Calculated properties

compound & space group & functional & luminescence energy of divalent manganese [eV] \\
\hline
Ca$_{2}$Ge$_{3}$O$_{8}$ & C2/m & a hybrid's calculation of manganese's light (HSE06 ΔSCF on r2SCAN+U's structure, scaled to measurement) & 2.105 \\